{"compound": "tetragonal Zn19SnTe20", "space_group": "P-4", "system": "spin-paired calculation", "method": "r2SCAN+rVV10", "calculated density [g/cm³]": 5.62, "cohesive energy [eV/atom]": 2.60}
{"compound": "tetragonal AcVO4", "space_group": "I41/amd", "system": "Si on the vanadium site", "method": "r2SCAN, against HSE06's band edges", "acceptor energy level E_A measured from the top of the valence band [eV]": 1.77, "ionization energy of the deepest defect level, measured from the nearer band edge [eV]": 1.77}
{"compound": "orthorhombic Ti3TaN2", "space_group": "Cmcm", "method": "r2SCAN", "mean atomic volume [Å³/atom]": 12.6}
{"compound": "rhombohedral Zn2GaCr3Te8", "space_group": "R-3m", "system": "(10-11) facet, Cr-terminated, with Zn beneath and, on the other side, Zn-terminated, with 3 Te beneath", "method": "r2SCAN+rVV10", "average surface energy of the two slab faces [J/m2]": 0.74, "mean direction-averaged surface stress (tensile positive) [N/m]": -0.1}
{"compound": "ZnAlCrS4", "space_group": "Imma", "method": "r2SCAN", "elastic constant C44 [GPa]": 62.5, "elastic constant C55 [GPa]": 64.2, "elastic constant C66 [GPa]": 33.9}
{"compound": "tetragonal NiCoSe2", "space_group": "P-4m2", "method": "r2SCAN+rVV10", "net magnetization [μB/atom]": 0.02}
{"compound": "monoclinic NiFe2(PO4)2", "space_group": "P21", "method": "r2SCAN+U", "average net Bader charge per Ni atom [e]": 1.43, "average net Bader charge per Fe atom [e]": 1.53, "average net Bader charge per P atom [e]": 3.86, "average net Bader charge per O atom [e]": -1.53}
{"compound": "orthorhombic Fe2TlTe3", "space_group": "Cmcm", "system": "up-up-down-down antiferromagnetic order", "method": "r2SCAN", "remark": "doubtful", "energy relative to the FM-initialized state [meV per Fe atom]": -61.73}
{"compound": "monoclinic Li2Al4NbVN8", "space_group": "P21", "method": "r2SCAN", "bulk modulus K [GPa]": 144}
{"compound": "tetragonal MnFeNi6", "space_group": "P4/mmm", "method": "r2SCAN", "elastic shear modulus [GPa]": 106, "elastic modulus (E) [GPa]": 270, "negative ratio of transverse to axial strain": 0.28, "calculated density [g/cm³]": 8.73, "hydrostatic bulk modulus [GPa]": 201, "universal anisotropy index A^U": 0.97}
{"compound": "orthorhombic CePtSn", "space_group": "Pnma", "method": "r2SCAN", "largest magnetic moment from the spin density integrated over an atomic sphere [Bohr magnetons]": 0.94, "energy of the lowest competing magnetic order relative to the lowest altermagnetic order [meV per magnetic atom]": -5.3, "experimental value": "ordered moment 0.84 μB (for Ce, the root mean square of a modulated moment, at 2 K, by neutron diffraction, on a single crystal)"}
{"compound": "orthorhombic Ni3AuIn8", "space_group": "Ibam", "method": "r2SCAN", "near-Fermi-level density of states (DOS, window half-width ≈ 0.4 eV) [states/eV per atom]": 0.447}